How well do first-principles methods describe Na4Cr3UO14 (P-1)?

Volume. Calculations give 14.38 Å³/atom with r2SCAN meta-GGA and 13.88 Å³/atom with r2SCAN+rVV10. Experiment gives 14.53 Å³/atom (diffraction).